MN12-SX gives PdGa2S4 in C2/m, monoclinic a computed band gap of 0.00 eV.
TPSSh predicts that Sb2Se2Te in R-3m (at 0.5 GPa) has a computed band gap of 0.71 eV.
HSEsol gives full-Heusler TiRu2Si a computed band gap of 0.71 eV. Measurements on it find a band gap of 0.24 eV (polycrystal).
optB88-vdW predicts that Ta4VMn5 in P4/mmm, tetragonal has a computed band gap of 0.00 eV.
hybrid DFT (HSE06) gives PbSiO4 in I-4, tetragonal a computed band gap of 3.62 eV.
DFT (r2SCAN) predicts that TaTiW2 in Pm-3m has a computed band gap of 0.00 eV.
r²SCAN+rVV10 predicts that CsTlInH in Imm2 has a computed band gap of 0.00 eV.
GFN1-xTB (tight binding) gives AgCu2I4 in P-42m a computed band gap of 0.00 eV.
hybrid DFT (HSE06) gives a (101) film of TiHg (about 14 Å thick, with Ag for the outermost Hg) a computed band gap of 0.00 eV.
r²SCAN+U gives Ba2MnSbO6 in I4/mmm, tetragonal a computed band gap of 0.57 eV.
hybrid DFT (HSE06) predicts that NaYSSe in R3m, rhombohedral has a computed band gap of 2.88 eV.
HSE03 predicts that Pd2In3 in P-3m1, trigonal ((0001) in-plane biaxial strain of -2.4%, no out-of-plane cell relaxation) has a computed band gap of 0.00 eV.
hybrid DFT (HSE06) gives KTlZnBr4 in P2_1/m, monoclinic a computed band gap of 4.76 eV.
DFT (r2SCAN) predicts that Ti4GeN3 in P6_3/mmc, hexagonal has a computed band gap of 0.00 eV.
HSE06+D3(BJ) gives Sr3Bi2Se4Te2 in R-3m, rhombohedral (lattice parameters set to Sr3Bi2S4Te2 values) a computed band gap of 1.06 eV.
hybrid DFT (HSE06) predicts that Ga3Al2PAs4 in R3m, rhombohedral (under uniaxial strain of -1.6% in the [11-20] direction) has a computed band gap of 1.91 eV.
hybrid DFT (HSE06) gives Rb2KHg3Bi2 in R-3m (on the lattice of Rb2KAu3Bi2) a computed band gap of 0.00 eV.
SCAN predicts that Ba2ScSbO6 in Fm-3m has a computed band gap of 4.09 eV. Experiment gives it a band gap of 4.2 eV (powder, diffuse reflectance).
r²SCAN+rVV10 gives 2H-TaSe2 in P63/mmc a computed band gap of 0.18 eV. Measurements on it find a band gap of 0 eV (2H, a metal, no gap).
hybrid DFT (HSE06) gives Ba2H3I in P-3m1, trigonal a computed band gap of 3.17 eV.
DFT (r2SCAN) gives Ba2InIrO6 in Fm-3m, cubic a computed band gap of 0.00 eV.
PBE0 predicts that α-CsCl in Pm-3m has a computed band gap of 7.15 eV. As measured, CsCl (Pm-3m) has a band gap of 8.3 eV.
vdW-DF2 predicts that Sr3Cu2O5 in Immm, orthorhombic has a computed band gap of 0.00 eV.
hybrid DFT (HSE06) predicts that Li2MnCl4 in I-42m has a computed band gap of 5.67 eV.